When an Y2C(0001) [R-3m]/TaO2(100) [P42/mnm] junction is calculated with r²SCAN+rVV10, the work of separation is 2.25 J/m^2, the closest atomic contact across the interface is 2.30 Å and the work function difference (Y2C minus TaO2) is -0.72 eV.
We ran DFT-r2SCAN on Zn2Ga6Al3 (R-3m) and found that its unscreened Drude plasma energy is 9.38 eV, its smallest eigenvalue of the unscreened plasma frequency tensor is 7.58 eV, its ħω of the lowest plasmon is 14.07 eV, its plasmonic quality factor −ε_1/ε_2 at 633 nm is 2.4, its solar absorptance α_s (opaque) is 10 % and its VLT (10 nm film) is 8 %.
When LaRh5 (P6/mmm) is measured, the band gap is 0 eV (a metal, no gap). When LaRh5 (Imma) is calculated with DFT-r2SCAN, the calculated band gap E_g is 0.00 eV.
When monoclinic Ba2CoInO5 (P21) is calculated with DFT-HSE06, the calculated band gap E_g is 3.28 eV.
We ran DFT-PBEsol on trigonal Hf6N2O (P-31m) (at 7.5 GPa) and found that its lowest zone-centre optic mode frequency (negative when imaginary) is 101.6 cm-1.
When trigonal K2Sn2Ge2O7 (P-3m1) is calculated with DFT-r2SCAN, the r²SCAN bandgap excluding SOC is 2.84 eV.
We ran DFT (LDA) on rhombohedral Ga2In2AsSb3 (R3m) (remark: doubtful: it includes the strain energy of another functional's geometry) and found that its formation energy from the elements is -0.07 eV atom⁻¹.
We ran DFT-r2SCAN on a neutral La vacancy (12-fold site) in La3Al4Si6 (P-3m1) (52-atom cell) and found that its density of states N(E) averaged over approximately E_F ± 0.4 eV is 0.304 states/eV per atom.
When conduction electrons in orthorhombic titanium dioxide (Pnma) is calculated with HSE06+SOC, the S (300 K, doping 1e+18 cm⁻³) is -687 uV/K, the S (300 K, doping 1e+19 cm⁻³) is -489 uV/K, the S (300 K, doping 1e+20 cm⁻³) is -292 uV/K and the S (300 K, doping 1e+21 cm⁻³) is -108 uV/K.
When tetragonal YAuIn2 (I4/mmm) is calculated with DFT-r2SCAN, the ρ_calc is 9.31 g/cm³, the energy relative to competing phases is 34 meV/atom, the E_coh per atom is 3.73 eV atom⁻¹ and the N(E_F) is 0.33 per eV per atom.
When the (111) surface plane of orthorhombic BaAu2Te2 (Fmmm) is calculated with r²SCAN+rVV10, the γ_surf is 0.37 J/m^2.
When tetragonal Ba4Sn3O10 (I4/mmm) is calculated with GW (G₀W₀@r²SCAN), the calculated direct gap E_g^dir is 3.86 eV, the quasi-particle pole strength at the valence band top is 0.77, the Z_CBM is 0.83, the calculated band gap with SOC is 3.54 eV and the calculated direct gap E_g,dir with spin-orbit coupling included is 3.81 eV.
When ZrTiHfOx glass (Zr:Ti:Hf = 51:32:17) is calculated with DFT-r2SCAN (remark: a learned potential made the glass), the static dielectric constant is 22.4.
We ran r²SCAN+rVV10 on monoclinic BiPd2F8 (C2/m) and found that its electric field gradient V_zz at Bi is 16.5 ×10²¹ V/m², its electric field gradient asymmetry η at the bismuth nucleus is 0.47, its Bi quadrupolar coupling magnitude is 168 MHz and its Bi NQR frequency ν_NQR (highest line) is 27.5 MHz.
When tetragonal YPd2As2 (P4/nmm) is calculated with DFT-r2SCAN, the ρ_calc is 8.04 g/cm³.
We ran r²SCAN+rVV10 shifted to the HSE06 gap on Ba3Sr3As2P4 (P-62m) and found that its long-wavelength refractive index is 2.67, its ε_∞ is 7.12, its optical constant n at 589 nm is 3.23, its long-wavelength refractive-index anisotropy is 0.438, its double refraction for 589 nm light is 0.785 and its E_onset (direct absorption, α = 1/μm) is 1.77 eV.
When trigonal LiInGeF6 (P312) is calculated with DFT-r2SCAN, the lowest zone-centre optic mode frequency (negative when imaginary) is 48.94 cm-1, the ⟨ε_∞⟩ is 2.446, the mean long-wavelength refractive index is 1.564 and the linear birefringence (e-ray index minus o-ray index) is 0.020.
When tetragonal In12GaBi3 (P4/mmm) is calculated with DFT-r2SCAN, the perceptual lightness L* is 92, the CIELAB a* is 0.00, the b* is -1 and the chroma (C*_ab) is 1.
When monoclinic Zr6Co2N (P21/c) is calculated with DFT-r2SCAN, the average Bader charge of Zr is 1.06 e, the average Bader charge of Co is -2.23 e and the average Bader charge of N is -1.93 e.
When tetragonal Pd5CuAu4 (P4/mmm) is calculated with DFT-r2SCAN, the cell volume per atom is 15.6 Å^3/atom.
When tetragonal Zn2SnSiN4 (I-4) is calculated with DFT-r2SCAN, the powder SHG coefficient is 4.97 pm/V, the largest nonlinear optical coefficient d with fundamental and second harmonic polarised in the same direction is 6.79 pm/V and the Miller's rule coefficient Δ is 0.048 pm/V.
When hexagonal BaPd6Ga4 (P-6m2) is calculated with DFT-r2SCAN, the calculated band gap E_g is 0.00 eV.
We ran r²SCAN+rVV10 on La8AsP3S4 (R-3m) and found that its electric field gradient V_zz at As is 1.13 ×10²¹ V/m², its electric field gradient asymmetry η at the arsenic nucleus is 0.00, its As quadrupolar coupling magnitude is 8.46 MHz, its As NQR frequency ν_NQR (highest line) is 4.23 MHz, its electric field gradient V_zz at P is 0.48 ×10²¹ V/m² and its electric field gradient asymmetry η at the phosphorus nucleus is 0.01.
When the 4H SiC(11-20)/Si2N2O(100) [Cmc21] heterointerface, fit 2 is calculated with r²SCAN+rVV10 with HSE06 band edges, the ΔE_v (SiC relative to Si2N2O) is 1.20 eV and the ΔE_c (SiC relative to Si2N2O) is -2.31 eV.
We ran r²SCAN+SOC on electrons in K2Zn(NH2)4 (P-1) and found that its S (600 K, doping 1e+18 cm⁻³) is -480 uV/K, its S (600 K, doping 1e+19 cm⁻³) is -285 uV/K and its S (600 K, doping 1e+20 cm⁻³) is -115 uV/K.
When cubic Li9NS3 (Pm-3m) (300 K) is calculated with DFT-r2SCAN, the frequency at which the normalised accumulated lattice thermal conductivity reaches 50% is 96 cm-1 and the frequency at which the normalised accumulated lattice thermal conductivity reaches 90% is 273 cm-1.
We ran DFT-r2SCAN on Ti2IrZn5 (Pbam) and found that its Re ε_r at 633 nm wavelength is -3.0 and its dielectric loss factor ε″ at 633 nm wavelength is 19.
When tetragonal Ba2CaPd3Sb4 (P-4m2) is calculated with r²SCAN+rVV10, the maximum ρλ over the transport axes is 71.5 ×10⁻¹⁶ Ω m².
Experiment gives RbCaF3 (Pm-3m) a band gap of 10.9 eV. We ran DFT-r2SCAN on RbCaF3 (Pnma) and found that its calculated band gap E_g is 7.54 eV.
When glassy Ca0.32Nb0.27Ti0.21Au0.2 is calculated with DFT-r2SCAN (remark: a learned potential made the glass), the volumetric mass density is 6.020 g/cm³ and the formation energy per atom is -0.089 eV atom⁻¹.
When monoclinic C12H14B2F8N2 (P21/c) is calculated with r²SCAN+rVV10, the electric field gradient V_zz at B is -0.055 ×10²¹ V/m², the electric field gradient asymmetry η at the boron nucleus is 0.99, the B quadrupolar coupling magnitude is 0.054 MHz, the B NQR frequency ν_NQR (highest line) is 0.031 MHz, the electric field gradient V_zz at N is -1.43 ×10²¹ V/m² and the electric field gradient asymmetry η at the nitrogen nucleus is 0.09.
We ran r²SCAN+rVV10 with HSE06 band edges on the Y vacancy in orthorhombic BaYAgSe3 (Cmcm) (growth conditions most conducive to defect formation) and found that its defect formation enthalpy with the Fermi energy at midgap is 1.01 eV.